With DFT (r2SCAN), we obtain for BiAlRhO6 in P-31c a bulk modulus B_0 of 150 GPa.
With DFT (r2SCAN), we obtain for InVSe2 in P-6m2 a magnetization M of 0.00 μ_B/atom.
Calculations on Sc2IrAuC in P4/mmm with DFT (r2SCAN) yield a wavelength at the reflectance minimum of 400 nm and a reflectivity at the bottom of the spectral dip of 35 %.
With hybrid DFT (HSE06), we obtain for LiBaErS3 in Cmcm (remark: 4f levels left out) a theoretical E_g^dir of 2.91 eV.
With r²SCAN+rVV10, we obtain for Na3CuSe2 in R-3c a convex hull distance ΔE_hull of 42 meV atom⁻¹, a cohesive energy E_c of 3.11 eV atom⁻¹ and a ρ of 3.29 g/cm3.
With r²SCAN with spin–orbit coupling, we obtain for Ag2MnGaS4 in I-4 a net spin magnetization of 0.27 T.
With DFT (r2SCAN), we obtain for m-LaVO4 a pressure derivative of the highest mode frequency of 3.6 cm-1/GPa, a Grüneisen parameter γ_i of the highest-wavenumber mode of 0.42, a lowest mode gamma of vibrations at 50 cm-1 or higher of -0.8 and a B of 105 GPa. When LaVO4 (P21/c) is measured, the bulk modulus is 106 GPa (equation of state).
With DFT (r2SCAN), we obtain for L10 FeNi in P4/mmm an unscreened Drude plasma energy of 7.31 eV, a lowest unscreened intraband plasma energy over electric-field directions of 7.15 eV, a lowest volume plasmon energy E_p of 12.02 eV, a −Re(ε)/Im(ε) at a wavelength of 633 nm of 0.13, a solar absorptance at zero transmittance of 35 % and a light transmittance τ_v of a 10 nm layer of 17 %.
With r²SCAN+rVV10, we obtain for C5H8LiNO4 in P1 a second-order elastic constant C45 of 0.0 GPa, a second-order elastic constant C46 of -1.3 GPa and a second-order elastic constant C56 of 0.7 GPa.
Calculations on a N–Mg defect pair (N(O)–Mg(Ti)) in anatase TiO2 with hybrid DFT (HSE06) yield a metastable (0/+1) level relative to the valence band maximum of 2.10 eV, a metastable (0/+1) level's depth below the conduction band minimum of 1.54 eV, a metastable (−1/0) level relative to the valence band maximum of 2.86 eV, a metastable (−1/0) level's depth below the conduction band minimum of 0.78 eV, a metastable (−2/−1) level relative to the valence band maximum of 2.34 eV and a metastable (−2/−1) level's depth below the conduction band minimum of 1.30 eV.
With r²SCAN shifted to the HSE06 gap with spin–orbit coupling, we obtain for KAgTeBr6 in P312 a theoretical offset of the absorption onset above the band gap of 0.05 eV, an energy at which direct absorption first reaches 10 per micrometre of 3.19 eV, an α at 589 nm (direct transitions only) of 0.00 per μm and an ideal solar cell efficiency for a 0.5 μm thick absorber with direct absorption only of 9.7 %.
With DFT (r2SCAN), we obtain for the AlGaN2(10-10)/Ag3In interface an interfacial energy of 1.59 J/m^2.